Q: What does r²SCAN give for CaLa2InC (space group #123)?
A: The Ca 3d contribution to N(E_F) in states per eV per Ca atom is 0.37, the La 5d contribution to N(E_F) in states per eV per La atom is 0.85, the La 4f contribution to N(E_F) in states per eV per La atom is 0.11, the In 5s contribution to N(E_F) in states per eV per In atom is 0.023, the In 5p contribution to N(E_F) in states per eV per In atom is 1.69 and the C 2p contribution to N(E_F) in states per eV per C atom is 0.82.

Q: What does a dielectric-dependent hybrid + spin-orbit coupling give for an YScO3/BaxCa1−xSnO3 (x = 0.5) heterostructure, coherently strained to (001)-oriented GdScO3 (remark: this method failed a lab check: barrier for electrons)?
A: The conduction band step from the first layer to the second layer is -3.208 eV.

Task: estimate the r²SCAN result for Zr3RhCu2 (space group #65).
Answer: imaginary dielectric function ε_2 (interband only) at 3 eV 8.9 and imaginary dielectric function ε_2 (interband only) at 5 eV 11

Task: estimate the r²SCAN result for Nd2InGe2 (space group #127).
Answer: volume 24.8 Å³/atom
Experiment gives it a volume of 24.30 Å³/atom (diffraction).

Task: estimate the r²SCAN result for TiNb2O7 (space group #2).
Answer: crystallographic density D_x 4.30 g/cm3, E_hull (compound itself excluded from the hull) 6 meV per atom and cohesive energy per atom 6.76 eV per atom
Measurements on TiNb2O7 (monoclinic, C2/m) find a density of 4.34 g/cm³.

Task: estimate the r²SCAN result for Y2SiO4Se (space group #57).
Answer: Y 4d electron count per atom (filled states) 1.2, DOS-weighted average of E − E_VBM over occupied Y 4d states -4.64 eV, Si 3p electron count per atom (filled states) 0.9, DOS-weighted average of E − E_VBM over occupied Si 3p states -6.90 eV, O 2p electron count per atom (filled states) 5.0 and DOS-weighted average of E − E_VBM over occupied O 2p states -5.31 eV

Q: What does r2SCAN+U give for BiFe2SbO6 (space group R3)?
A: The modulus of rigidity is 31 GPa and the E-modulus is 82 GPa.

Task: estimate the r2SCAN+rVV10 result for C7H11MnN2O4P (space group #4).
Answer: elastic stiffness constant C11 42.6 GPa, elastic stiffness constant C12 19.4 GPa, elastic stiffness constant C13 16.9 GPa, elastic stiffness constant C22 46.9 GPa, elastic stiffness constant C23 14.2 GPa and elastic stiffness constant C33 32.8 GPa

Q: What does r2SCAN+rVV10 give for Sc3Te4 (space group R3m)?
A: The magnetic moment per atom is 0.00 μ_B/atom.

Task: estimate the r2SCAN+rVV10 result for Cd3(PO4)2 (space group #14).
Answer: modulus of rigidity 31 GPa and E-modulus 82 GPa

Q: What does r²SCAN give for YCo3B2 (space group #191) (under 5 GPa)?
A: The lowest optical-branch frequency at the BZ center (negative for an imaginary mode) is 174.0 cm⁻¹.

Task: estimate the r2SCAN+rVV10 result for amorphous Ti76La24 oxide (remark: a learned potential made the glass).
Answer: mass density ρ_m 4.59 g/cm3

Q: What does r²SCAN give for YNi2Cu(11-20) surface (space group #166) (8.1 Å thick film)?
A: The work function φ is 4.06 eV.

Task: estimate the r²SCAN result for Hf6MnIn2 (space group P-62m).
Answer: In 5p electron count per atom (filled states) 2.5 and occupied In 5p band center relative to the Fermi level -2.36 eV

Q: What does r2SCAN+rVV10 give for C17H20ClN (space group P21)?
A: The Cl 3p electron count per atom (filled states) is 5.2 and the DOS-weighted average of E − E_VBM over occupied Cl 3p states is -2.95 eV.

Task: estimate the r²SCAN result for GdCu2Ge2 (space group I4/mmm).
Answer: EFG V_zz (Gd) 2.80 ×10²¹ V/m², electric field gradient asymmetry η at the gadolinium nucleus 0.00, abs(C_Q) for Gd 86.1 MHz, frequency of the uppermost Gd NQR line 43.0 MHz, EFG V_zz (Cu) -1.02 ×10²¹ V/m² and electric field gradient asymmetry η at the copper nucleus 0.02

Task: estimate the r²SCAN result for Fe6AlGe (space group #166).
Answer: heat of formation -0.08 eV per atom

Task: estimate the r2SCAN+rVV10 result for C28H22N2Nd2O18 (space group #2).
Answer: electron band mass 14.00 m0

Q: What does r²SCAN give for Sr2Ni5B4 (space group #12)?
A: The ω_p is 2.76 eV, the rms electron group velocity at E_F is 3.09 ×10⁵ m/s, the bulk resistivity × electron mean free path is 21.6 ×10⁻¹⁶ Ω m², the smallest intraband plasma frequency is 1.74 eV, the maximum plasma frequency is 3.47 eV and the ρ_0λ along the best axis is 13.7 ×10⁻¹⁶ Ω m².

Q: What does r2SCAN + spin-orbit coupling give for valence-band holes in Ba3Ag2Te4 (space group #12)?
A: The S (600 K, doping 1e+18 cm⁻³) is 589 μV/K, the S (600 K, doping 1e+19 cm⁻³) is 394 μV/K, the S (600 K, doping 1e+20 cm⁻³) is 218 μV/K and the S (600 K, doping 1e+21 cm⁻³) is 75 μV/K.

Q: What does MACE-MPA-0 (machine-learned potential) give for Ti3Ir2CoIn2Al (space group #38)?
A: The bulk elastic modulus is 146 GPa.

Task: estimate the r2SCAN+rVV10 result for C8H11N3O4 (space group P21).
Answer: bulk elastic modulus 23 GPa

Q: What does r2SCAN+SOC give for Pt2AgAu (space group #10) ((001) biaxial strain, ε = +2%) (remark: doubtful)?
A: The total energy per atom referenced to zero strain is 11.85 meV per atom.

Task: estimate the r2SCAN with HSE06 band edges result for a substitutional Ni impurity at the Mg site (Ni_Mg) in Mg3V2O8 (space group #166) (at the allowed chemical potentials that minimize its formation energy).
Answer: formation energy at the VBM for charge state +2 -1.99 eV, formation energy at the VBM for charge state -1 4.47 eV and formation energy at the VBM for charge state -2 9.79 eV